With r2SCAN+rVV10 with HSE06 band edges, we obtain for Fe on Mg's site in MgHgCd2Se4 (space group I-42m) a ZPL (h⁺ capture at q = 0) of 0.96 eV, a lattice relaxation energy for hole capture by the 0 charge state of 0.23 eV, an avg. phonon energy (h⁺ capture at q = 0) of 19 meV, a lower limit of the Huang-Rhys parameter for hole capture at q = 0 of 12.1, a classical barrier for nonradiative hole capture in charge state 0 of 0.58 eV and a vertical emission energy for radiative hole capture by the 0 state of 0.73 eV.

With PET-MAD-S 1.6+D3(BJ) (machine-learned potential), we obtain for Cs2MgBrClI2 (space group Immm) an incompressibility of 18 GPa.

With DFT-PBEsol, we obtain for IrSnPb (space group P4/nmm) (m/n superlattice, m = 1, n = 1) a formation enthalpy of -0.09 eV per atom.

With DFT (r2SCAN), we obtain for Ca4Al5Si6 (space group Cmc21) a formation enthalpy of -0.35 eV per atom.

Calculations on Mg6NiPt5 (space group Cmmm) with DFT (r2SCAN) yield a C11 of 208 GPa, a C12 of 82.4 GPa, a C13 of 110 GPa, a C22 of 207 GPa, a C23 of 109 GPa and a C33 of 156 GPa.

With r2SCAN+SOC, we obtain for holes in the valence band of YSbF8 (space group P2_1/m) (remark: The holes are so heavy that they may hop rather than move in bands, which the calculation assumes) a Seebeck coefficient α for a doping density of 1e+18/cm³ at 900 K of 839 uV/K, a Seebeck coefficient α for a doping density of 1e+19/cm³ at 900 K of 640 uV/K, a Seebeck coefficient α for a doping density of 1e+20/cm³ at 900 K of 442 uV/K and a Seebeck coefficient α for a doping density of 1e+21/cm³ at 900 K of 240 uV/K.

With DFT (r2SCAN), we obtain for Mg6Zn6In (space group Immm) a Zn 3d PDOS per atom integrated over occupied states of 10, an E_F-referenced center of mass of the occupied Zn 3d partial DOS of -7.79 eV, an In 5s PDOS per atom integrated over occupied states of 1.8, an E_F-referenced center of mass of the occupied In 5s partial DOS of -5.35 eV, an In 5p PDOS per atom integrated over occupied states of 3.2 and an E_F-referenced center of mass of the occupied In 5p partial DOS of -2.88 eV.

Calculations on B2 NdHg with DFT (r2SCAN) (remark: 4f moments left out) yield a normalized volume derivative of the magnetic moment, (V/M)(dM/dV) of 0.43.

With a dielectric-dependent hybrid+SOC, we obtain for the YScO3/K0.5Na0.5Ta0.25Nb0.75O3 heterojunction, (001) orientation, at the in-plane lattice constant of YScO3 (remark: this method failed a lab check: barrier for electrons) a conduction band offset E_c(K0.5Na0.5Ta0.25Nb0.75O3) − E_c(YScO3) of -3.482 eV.

Calculations on La2BiO5 (space group C2) with DFT (r2SCAN) yield a longitudinal piezoelectric e constant maximised over direction of 0.60 C/m², a largest longitudinal piezoelectric modulus d of 7.5 pC/N, a magnitude of d_h of 1.9 pC/N, a maximum longitudinal piezoelectric voltage coefficient g_33* of 55.3 mV m/N, a largest squared electromechanical coupling coefficient for thickness vibration of 2.3 % and a peak electromechanical coupling k² of the shear thickness mode of 1.7 %.

With DFT (r2SCAN), we obtain for YPt6Ga (space group P4/mmm) an ω_p of 4.30 eV, a √⟨v_F²⟩ of 4.00 ×10⁵ m/s, a ρ_0 × λ of 12.2 ×10⁻¹⁶ Ω m², a minimum plasma frequency of 4.21 eV, a ħω_p (max) of 4.34 eV and a ρλ product along the best axis of 12.0 ×10⁻¹⁶ Ω m².

Calculations on Ag2BeGeO4 (space group I-4) with DFT (r2SCAN) (remark: signs depend on the cell's orientation) yield a bare electronic contribution to r63 of 2.81 pm/V, a bare electronic contribution to r41 of 2.91 pm/V, a bare electronic contribution to r13 of -0.66 pm/V and a bare electronic contribution to r51 of -0.68 pm/V.

Calculations on PbBi2Se4 (space group R-3m) with r2SCAN+SOC yield a spin splitting of the valence band of 0.00 meV, a valence-band spin-splitting strength α_v of 0.00 eV Å, a magnitude of the conduction-band spin splitting of 0.00 meV and a k-linear conduction-band spin-splitting coefficient of 0.00 eV Å.

With DFT (r2SCAN), we obtain for Sc2Co3Ir (space group P6_3/mmc) a mean atomic volume of 14.4 Å3/atom.

Calculations on Ba3U2PuO9 (space group C2/m) with r2SCAN+U yield a U–O nearest-neighbor distance of 2.16 angstrom, a Pu–O nearest-neighbor distance of 2.28 angstrom and a Ba–O nearest-neighbor distance of 2.68 angstrom.

Calculations on Na3NiCr3S8 (space group R-3m) with DFT (r2SCAN) yield an electron effective mass m_n* (density of states) of 0.83 m_e, an effective density of states for electrons at T = 300 K of 1.9e+19 cm^-3, a spacing of the two lowest conduction bands in the spin channel of the CBM of 0.00 eV, a hole mass of 2.9 m_e, a hole density-of-states effective mass of 4.8 m_e and a 300 K effective density of valence-band states N_V of 2.6e+20 cm^-3.

Calculations on copper replacing aluminum (site 2 of 5) in CoAl7 (space group P2/m) (substituted fraction x = 1/28) with DFT-PBEsol yield a substitution energy E_sub of -0.19 eV.

Calculations on interstitial N in Hf2N2S (space group P-3m1) with r2SCAN with HSE06 band edges yield a ZPL (e⁻ capture at q = 0) of 1.40 eV, a mean phonon energy E_ph for capture of an electron by the 0 charge state of 42 meV and a classical nonradiative multiphonon (NMP) barrier for electron capture in charge state 0 of 0.15 eV.

With hybrid DFT (HSE06), we obtain for Y2ZnMnO6 (space group P21/c) a computed direct gap E_g^dir of 3.75 eV.

Calculations on amorphous Si93Al7 oxide with r2SCAN with HSE06's shift (remark: a learned potential made the glass) yield a computed Tauc gap of 7.493 eV and a RI at 633 nm of 1.484.

Calculations on a (3 2 1)-oriented Ti4MnCo3 surface (space group Im-3m) with DFT (r2SCAN) yield a surface energy γ of 2.52 J/m^2.

With DFT (r2SCAN), we obtain for a statistically disordered mixed crystal of YLaO3 (space group Ia-3) a mean atomic volume of 16.6 Å3/atom.

With hybrid DFT (HSE06), we obtain for wurtzite-derived Zn2PN3 a computed band-gap energy of 4.17 eV. Experimentally, it has a band gap of 3.8 eV (powder, 295 K, diffuse reflectance).

Calculations on CsBaFe2Cl8 (space group C2/m) with hybrid DFT (HSE06) yield a largest unsigned sphere-projected magnetic moment among iron sites of 3.74 Bohr magnetons and a largest unsigned sphere-projected magnetic moment among chlorine sites of 0.11 Bohr magnetons.